{"compound": "monoclinic Fe2CuAuP2", "space_group": "Cm", "method": "r2SCAN+rVV10", "density [g/cc]": 9.45, "energy relative to competing phases [meV/atom]": 122, "cohesion energy [eV atom⁻¹]": 4.36}
{"compound": "monoclinic BaAg2PdF6", "space_group": "C2/m", "system": "O atom occupying a F lattice site, 8j, frac. coords. 0.08 0.26 0.37", "method": "r2SCAN with HSE06 band edges", "(+/0) defect level above the top of the valence band [eV]": 0.88, "(+/0) defect level below the bottom of the conduction band [eV]": 2.41, "(0/-) defect level above the top of the valence band [eV]": 1.78, "(0/-) defect level below the bottom of the conduction band [eV]": 1.51}
{"compound": "tetragonal Mg2Cd3TeS4", "space_group": "I-4m2", "system": "at a temperature of 300 K", "method": "r2SCAN+rVV10", "κ_lat (a axis) [W/m·K]": 4.7, "lattice contribution to the b-axis thermal conductivity [W/m·K]": 4.7, "lattice thermal conductivity along the c axis [W/m·K]": 1.7}
{"compound": "orthorhombic Y6NiZn5", "space_group": "Cmmm", "method": "r²SCAN", "reflectivity (450 nm) [%]": 46, "reflectivity (550 nm) [%]": 48, "reflectivity (633 nm) [%]": 46, "reflectivity (650 nm) [%]": 46}
{"compound": "tetragonal B4P3As", "space_group": "I-42m", "system": "-3% [001] uniaxial strain, lateral dimensions fixed", "method": "HSE", "calculated lowest direct band-gap energy E_dir [eV]": 1.618}
{"compound": "Th2N2Se", "space_group": "P-3m1", "method": "HSE", "cell length a [Å]": 4.025, "c-axis length [Å]": 7.165, "density [g/cc]": 9.434, "average nearest-neighbour interatomic distance [Å]": 2.515, "separation of the closest pair of atoms [Å]": 2.356, "experimental value": "a = 4.029, c = 7.156 Å (Ce2O2S type, X-ray diffraction), density 9.43 g/cm³ (Ce2O2S type, X-ray density, X-ray diffraction)"}
{"compound": "orthorhombic Bi2I4O13", "space_group": "P212121", "method": "HSE", "calculated VBM–CBM gap [eV]": 4.64}
{"compound": "P4/mmm MnPt(001) on Pm-3m CsPbBr3(100)", "method": "r2SCAN+rVV10", "minimum distance across the interface d_min [Å]": 2.76, "interface dipole barrier [eV]": 0.349}
{"compound": "orthorhombic Sr2YGeSe5", "space_group": "Cmc21", "method": "r2SCAN+rVV10", "Y 4d orbital occupancy per atom": 1.8, "Ge 4s orbital occupancy per atom": 1.5, "mean energy of the filled germanium 4s states measured from the Fermi level [eV]": -9.16, "Ge 4p orbital occupancy per atom": 2.2, "Se 4p orbital occupancy per atom": 4.9, "mean energy of the filled selenium 4p states measured from the Fermi level [eV]": -3.42}
{"compound": "tetragonal Ba5Y8Mn4O21", "space_group": "I4/m", "method": "r2SCAN+U and HSE06", "ε(0)": 19.2}
{"compound": "α-quartz SiO2", "space_group": "P3221", "system": "C on O's site next to Mg on Si's site", "method": "HSE", "remark": "C_O–Mg_Si(+2) has rearranged away from the named sites; C_O–Mg_Si(+2) may not be converged; the host may rearrange around Mg_Si(+1); a lower state of Mg_Si(+1) may be missing", "binding energy of the complex (positive = bound) for EF at the VBM [eV]": 7.52}
{"compound": "La3Au4Zn4", "space_group": "Immm", "method": "r²SCAN", "rigidity modulus [GPa]": 17.6, "Young's modulus [GPa]": 49.4, "negative ratio of transverse to axial strain": 0.40, "density [g/cc]": 9.90, "modulus of hydrostatic compression [GPa]": 78.7, "Ranganathan–Ostoja-Starzewski anisotropy index": 0.64}
{"compound": "Zn2NiTa2O8", "space_group": "C2/c", "method": "Boltzmann equation in r2SCAN+U", "remark": "without scattering by spins", "lattice thermal conductivity anisotropy κ_max/κ_min at 300 K (r2SCAN+U, BTE)": 1.65, "lattice thermal conductivity along the least conductive direction at 300 K (BTE, r2SCAN+U) [W/m·K]": 3.64, "average lattice thermal conductivity at 300 K (r2SCAN+U) [W/m·K]": 4.53}
{"compound": "monoclinic GeH3BCl5NSi", "space_group": "P21/m", "system": "external pressure of 1 GPa", "method": "rVV10", "electron effective mass [m_e]": 2.03}
{"compound": "monoclinic K2Pu2SnS6", "space_group": "C2/m", "method": "r2SCAN+rVV10", "principal EFG component Vzz at the K site [×10²¹ V/m²]": -1.77, "K quadrupolar asymmetry parameter ηQ": 0.04, "absolute value of the nuclear quadrupole coupling constant of potassium [MHz]": 2.58, "max. NQR freq. (K) [MHz]": 1.29, "principal EFG component Vzz at the Sn site [×10²¹ V/m²]": -4.43, "Sn quadrupolar asymmetry parameter ηQ": 0.32}
{"compound": "Al0.5625Ga0.4375Sb–InAs heterointerface, (001) orientation, at the in-plane lattice constant of Al0.875Ga0.125Sb", "method": "HSE06 with spin–orbit coupling", "conduction band offset ΔEc (positive if lower in Al0.5625Ga0.4375Sb) [eV]": -1.33, "valence band offset ΔEv (positive if lower in InAs) [eV]": 0.294, "calculated band gap of Al0.5625Ga0.4375Sb [eV]": 1.22, "calculated band gap of InAs [eV]": 0.187}
{"compound": "cubic ScMnNi4", "space_group": "F-43m", "method": "r²SCAN", "B0 [GPa]": 164}
{"compound": "cadmium chromium selenide spinel", "method": "r2SCAN with spin–orbit coupling", "net spin magnetization [T]": 0.44, "experimental value": "saturation magnetisation 0.45 T (extrapolated to 0 K)"}
{"compound": "Y4C2Se", "space_group": "R-3m", "method": "vdW-DF3-opt2", "density [g/cc]": 5.11, "energy relative to competing phases [meV/atom]": 19, "Fermi-level density of states [per eV per atom]": 0.43}
{"compound": "monoclinic AgCd3Pd(PO4)3", "space_group": "C2/c", "method": "r2SCAN+rVV10", "ΔEf [eV atom⁻¹]": -1.84}
{"compound": "chalcopyrite zinc silicon arsenide", "space_group": "I-42d", "system": "Al atom occupying a Si lattice site", "method": "r2SCAN with HSE06 band edges", "(0/-) defect level above the top of the valence band [eV]": 0.03, "(0/-) defect level below the bottom of the conduction band [eV]": 1.74}
{"compound": "monoclinic HgZnSe2", "space_group": "Cm", "method": "r2SCAN+rVV10", "energy above the convex hull [meV/atom]": 23, "cohesion energy [eV atom⁻¹]": 2.48, "density [g/cc]": 6.92, "E_form (SOC) [eV atom⁻¹]": -0.525}
{"compound": "monoclinic C8H2Br4S2", "space_group": "C2/c", "method": "r2SCAN+rVV10", "atomic volume [Å3/atom]": 17.3, "experimental value": "volume 18.15 Å³/atom (293 K, diffraction)"}
{"compound": "monoclinic Ba3Ta2S8", "space_group": "P2/m", "method": "r2SCAN+rVV10", "rigidity modulus [GPa]": 20.0, "Young's modulus [GPa]": 52.6, "negative ratio of transverse to axial strain": 0.32, "density [g/cc]": 5.25, "modulus of hydrostatic compression [GPa]": 47.2, "Ranganathan–Ostoja-Starzewski anisotropy index": 1.2}